Computed values

We ran r²SCAN on Rb2Sn2O3 [P4_2/nnm] and found that its K0 is 29 GPa.
When PtGaAl4 [I4_1/amd] is calculated with r²SCAN, the 5d-projected local density of states at the Fermi level per eV per platinum atom is 0.058, the 4s-projected local density of states at the Fermi level per eV per gallium atom is 0.022, the 4p-projected local density of states at the Fermi level per eV per gallium atom is 0.26 and the 3p-projected local density of states at the Fermi level per eV per aluminum atom is 0.20.
When Bi2Sb2SeTe5 [Cm] is calculated with DFT-LDA, the theoretical HOMO-LUMO gap is 0.080 eV.
When ScAuAl4Ge2 [R-3m] is calculated with r²SCAN, the K0 is 93 GPa.
When the (101) facet of Ca5Pd4Au [P4/mmm] (13.7 Å thick film) is calculated with GGA-PBEsol, the theoretical Eg is 0.00 eV.
We ran HSE on NaAg(CN)2 [C2/c] and found that its theoretical direct gap Eg^dir is 3.89 eV and its bandgap calculated with spin–orbit coupling (SOC) is 3.69 eV.
When the point defect Pb_Nb in NbPt2 [Immm] (substitution level 1/9) is calculated with r²SCAN+SOC, the N(E) within ~0.4 eV of EF is 0.587 states/eV per atom.
We ran r²SCAN on the point defect Ga_Ti^0 (6-fold site) in Ti5GaSb2 [I4/mcm] (32-atom cell, chemical potentials of the pure elements) and found that its formation energy is 1.48 eV.
When Ba6RhAu [C2/m] is calculated with r²SCAN+rVV10, the imaginary part of the dielectric constant due to interband transitions at 0.5 eV is 41, the imaginary part of the dielectric constant due to interband transitions at 0.75 eV is 28, the imaginary part of the dielectric constant due to interband transitions at 1 eV is 24, the imaginary part of the dielectric constant due to interband transitions at 1.25 eV is 18, the imaginary part of the dielectric constant due to interband transitions at 1.5 eV is 15 and the imaginary part of the dielectric constant due to interband transitions at 2 eV is 9.8.
When Bi8In3IrTa3SbO28 [P1] is calculated with HSE, the theoretical Eg is 2.26 eV.
When the point defect Rh_Ag in delafossite AgRhO2 is calculated with r²SCAN with HSE06 band edges (remark: further charges may be stable), the (-1/0) acceptor level above the valence band is 1.42 eV and the (-1/0) acceptor level below the conduction band is 0.69 eV.
We ran r²SCAN+U on RbMoF4 [P2_1/c] and found that its EFG Vzz (Rb) is 5.49 ×10²¹ V/m², its Rb-site field-gradient asymmetry parameter is 0.96, its magnitude of the Rb quadrupole coupling constant is 17.7 MHz, its highest nuclear quadrupole resonance frequency of rubidium is 10.1 MHz, its EFG Vzz (Mo) is -10.7 ×10²¹ V/m² and its Mo-site field-gradient asymmetry parameter is 0.34.
When Sr2ZnAsP [Pmmn] is calculated with r²SCAN, the ε_elec from r2SCAN is 8.67.
When Li2CuPtO4 [P2/m] is calculated with r²SCAN, the absolute value of the spin moment μS at the Cu site (SOC included) is 0.63 μB.
We ran r²SCAN+rVV10 with HSE06 band edges on the point defect Te_Al in defect chalcopyrite CdAl2Te4 (crystallographic site 2b, atomic coordinates (0, 0, 0.5)) and found that its unpaired-electron count n_unp at a net charge of +1 is 0.00, its unpaired-electron count n_unp at a net charge of 0 is 1, its unpaired-electron count n_unp at a net charge of -1 is 0.00, its unpaired-electron count n_unp at a net charge of -2 is 1 and its unpaired-electron count n_unp at a net charge of -3 is 0.00.
We ran HSE on BaDyAuSe3 [Cmcm] (remark: 4f levels left out) and found that its theoretical Eg is 1.90 eV.
We ran r²SCAN on the point defect V_Mn^0 in Mn2ZnO6 [P-31m] (calculated in a cell of 27 atoms) and found that its average outward movement of the atoms coordinating the defect site is 0.108 Å and its largest host-atom relaxation distance is 0.304 Å.
We ran r²SCAN on Y2B3C2 [Cmmm] and found that its second-order elastic constant C11 is 296 GPa, its second-order elastic constant C12 is -1.0 GPa, its second-order elastic constant C13 is 104 GPa, its second-order elastic constant C22 is 604 GPa, its second-order elastic constant C23 is 19.0 GPa and its second-order elastic constant C33 is 285 GPa.
We ran r²SCAN+rVV10 on the (111) facet of sulvanite-type Cu3VTe4 (top layer V, then 4 Te and, on the other side, top layer 3 Cu, then 4 Te) and found that its surface energy averaged over both terminations is 0.69 J m-2 and its mean tensile surface stress τ (in-plane average) is 0.1 N/m.
When Rh2CdHg3 [Cmmm] (+3% uniaxial strain along [010]) is calculated with HISS+SOC, the V/N is 17.8 Å3/atom.
We ran HSE on KInS2 [P6_3/mmc] and found that its theoretical direct gap Eg^dir is 3.12 eV and its bandgap calculated with spin–orbit coupling (SOC) is 3.03 eV.
When Zr4Zn2S [C2/m] is calculated with r²SCAN, the K0 is 117 GPa.
We ran RPA@r²SCAN on CaTlSeCl [R3m] and found that its ΔEf is -1.73 eV/atom.
When h-YMnO3 [P6_3cm] is calculated with vdW-DF3-opt2, the Mn spin magnetic moment ms is 3.03 μB. In the lab, it shows an ordered moment of 2.9 μB (hexagonal, for Mn, 30 K, neutron powder diffraction).